DFT results

Within r²SCAN, LiBe4P3 (space group Cmcm) is found to have a bulk modulus B of 82 GPa.
Within r2SCAN+rVV10, CaIn2Sb2 (space group P63/mmc) is found to have a bulk modulus B of 44 GPa.
BaRa2Ga3Si3H3 (space group R3) was studied in PET-MAD-S 1.6 (machine-learned potential), where its bulk modulus B equals 44 GPa.
Sr2BiCrO6 (space group C2/m) was studied in r2SCAN+U, where its bulk modulus B equals 150 GPa.
Within PBEsol, IrCo (space group I41/amd) is found to have a bulk modulus B of 313 GPa.
Pd3PtGe4 (space group Pm) was studied in PET-MAD-S 1.6 (machine-learned potential), where its bulk modulus B equals 123 GPa.
Within r²SCAN, Mg5NiAg4 (space group P4/mmm) is found to have a bulk modulus B of 75 GPa.
Ca2SF2 (space group P-3m1) was studied in r²SCAN, where its bulk modulus B equals 73 GPa.
Within r2SCAN+rVV10, Ag4(SO4)Te (space group P213) is found to have a bulk modulus B of 54 GPa.
Within r²SCAN, bcc tantalum is found to have a bulk modulus B of 204 GPa. As measured, Ta (Im-3m) has a bulk modulus of 197 GPa (polycrystal, 293 K).
ErS2 (space group P21/c) was studied in r²SCAN, where its bulk modulus B equals 90 GPa.
iron(II) titanate (FeTiO3) (space group Cc) was studied in r2SCAN+U, where its bulk modulus B equals 178 GPa. Experiment gives FeTiO3 (R-3) a bulk modulus of 181 GPa (powder, synchrotron X-ray diffraction in a multi-anvil press).
Within r²SCAN, Zr2CuGeSi3 (space group Cmcm) is found to have a bulk modulus B of 132 GPa.
Within r²SCAN, YCu4Zn (space group F-43m) is found to have a bulk modulus B of 117 GPa.
LuZr2As3 (space group R-3m) was studied in r²SCAN, where its bulk modulus B equals 110 GPa.
Y4Ni2ZnGa (space group R-3m) was studied in r²SCAN, where its bulk modulus B equals 78 GPa.
Within r2SCAN+U, LiCu3Mn5O12 (space group I212121) is found to have a bulk modulus B of 154 GPa.
Within PBEsol, ordered Cs0.75Na0.25NbO3 (space group Im-3m) is found to have a bulk modulus B of 183 GPa.
Within r²SCAN, CaTe2O5 (space group Pbcn) is found to have a bulk modulus B of 45 GPa.
Within r²SCAN, scandium oxide (Sc2O3) (space group R-3) is found to have a bulk modulus B of 152 GPa. Experiment gives Sc2O3 (Ia-3) a bulk modulus of 154 GPa.
MnZn7 (space group Fm-3m) was studied in r²SCAN, where its bulk modulus B equals 91 GPa.
Within PBEsol, ordered Ba2Si0.5Ge0.5S2Se2 (space group Pm) is found to have a bulk modulus B of 32 GPa.
Within PET-OMat-S (machine-learned potential), ordered In0.25Ga0.75Y (space group P4/mmm) is found to have a bulk modulus B of 63 GPa.
GaAl2BAs4 (space group Pmm2) was studied in GFN1-xTB (tight binding), where its bulk modulus B equals 77 GPa.
Within PET-OMat-S (machine-learned potential), AgInSiSe4 (space group I-4) is found to have a bulk modulus B of 27 GPa.
Sr6Y2Al4O15 (space group P2/c) was studied in r²SCAN, where its bulk modulus B equals 104 GPa.
Within r²SCAN, La2Ni4GaAs3 (space group P-4m2) is found to have a bulk modulus B of 123 GPa.
HgCu7 (space group Fm-3m) was studied in PBEsol, where its bulk modulus B equals 152 GPa.
LaRh2Ir3 (space group P6/mmm) was studied in r²SCAN, where its bulk modulus B equals 221 GPa.
Within PET-OMAD-S (machine-learned potential), Bi2AlS4Cl (space group C2/m) is found to have a bulk modulus B of 32 GPa.
Within r2SCAN+U, Cu2MoO5 (space group C2/m) is found to have a bulk modulus B of 64 GPa.
ScInSnAl (space group Pmmm) was studied in HSE06, where its bulk modulus B equals 70 GPa.